Experiment gives LuVO4 (I41/amd) a band gap of 3.87 eV (luminescence excitation spectra). zircon-type LuVO4 (I41/amd) was studied in GW (G0W0@r²SCAN), where its calculated E$_{g}$ equals 5.12 eV. Within hybrid DFT (HSE06), CaPd$_{2}$GeSi (#107) is found to have a calculated E$_{g}$ of 0.00 eV. BaAu$_{2}$SnS$_{2}$Se$_{2}$ (#5) was studied in hybrid DFT (HSE06), where its calculated E$_{g}$ equals 1.30 eV. LaHS$_{2}$ (#11) was studied in hybrid DFT (HSE06), where its calculated E$_{g}$ equals 3.42 eV. Within hybrid DFT (HSE06), Sr$_{2}$SnGeSe$_{5}$ (#36) is found to have a calculated E$_{g}$ of 0.00 eV. Within GW (G0W0@r²SCAN), TaNb$_{3}$O$_{8}$F$_{4}$ (#25) is found to have a calculated E$_{g}$ of 3.54 eV. When unstrained TiCo (Pm-3m) is measured, the band gap is 0 eV (a metal, no gap). TiCo (Pm-3m) (-2.4% uniaxial strain along [111]) was studied in GW (G0W0@PBEsol), where its calculated E$_{g}$ equals 0.00 eV. LiCd$_{2}$GaO$_{4}$ (#82) was studied in hybrid DFT (HSE06), where its calculated E$_{g}$ equals 2.54 eV. Within hybrid DFT (HSE06), As16Te3 (R-3m) is found to have a calculated E$_{g}$ of 0.00 eV. Within evGW@r²SCAN, CdPb$_{4}$S$_{5}$ (#139) is found to have a calculated E$_{g}$ of 1.31 eV. Within hybrid DFT (HSE06), a substitutionally disordered alloy of Sr$_{2.25}$Ca$_{0.75}$SiO (#62) is found to have a calculated E$_{g}$ of 0.64 eV. Within DFT (r2SCAN), langbeinite K$_{2}$Mg$_{2}$(SO$_{4}$)$_{3}$ is found to have a calculated E$_{g}$ of 6.54 eV. Sr$_{7}$Au$_{3}$ (#186) was studied in DFT (r2SCAN), where its calculated E$_{g}$ equals 0.00 eV. Fr$_{2}$GeB$_{4}$O$_{9}$ (#5) was studied in hybrid DFT (HSE06), where its calculated E$_{g}$ equals 5.81 eV. Ti$_{4}$WC$_{4}$ (#87) was studied in hybrid DFT (HSE06), where its calculated E$_{g}$ equals 0.00 eV. Within hybrid DFT (HSE06), Cu$_{2}$HgGeSe$_{3}$S (#8) is found to have a calculated E$_{g}$ of 0.65 eV.